{"compound": "CePu2N4", "space_group": "Fd-3m", "method": "DFT-r2SCAN", "energy above hull [meV/atom]": 46, "cohesive energy [eV/atom]": 5.66, "density [g/cm³]": 9.80, "formation energy with spin-orbit coupling [eV/atom]": -1.488}
{"compound": "P6/mmm MgB2(0001) on Fm-3m ThO2(111)", "method": "r²SCAN+rVV10 with HSE06 band edges", "remark": "this method failed a lab check: a barrier's change between two metals on one substrate", "electron barrier [eV]": 2.12, "hole barrier [eV]": 3.91}
{"compound": "α-NbPd3", "system": "-3% biaxial strain parallel to (110)", "method": "DFT-r2SCAN", "volume [Å³ per atom]": 15, "measured": "unstrained NbPd3 (I4/mmm): volume 14.90 Å³/atom (diffraction)"}
{"compound": "ordered Zr0.25Ti0.75C", "space_group": "R-3m", "system": "spin-orbit: if heavy", "method": "DFT-r2SCAN", "phonon-limited resistivity at 300 K along the best direction in r2SCAN, with any correction for spin-orbit coupling [μΩ cm]": 13.59, "ratio of the highest to the lowest resistivity by direction in r2SCAN, with any correction for spin-orbit coupling": 1.08, "phonon-limited resistivity at 77 K by Ziman's formula in r2SCAN, with any correction for spin-orbit coupling [μΩ cm]": 0.58, "rise of the phonon-limited resistivity with temperature at 300 K [% per K]": 0.533, "Drude lifetime of the electrons at 300 K in r2SCAN, with any correction for spin-orbit coupling [fs]": 25.2, "plasma energy in r2SCAN, with any correction for spin-orbit coupling [eV]": 3.68}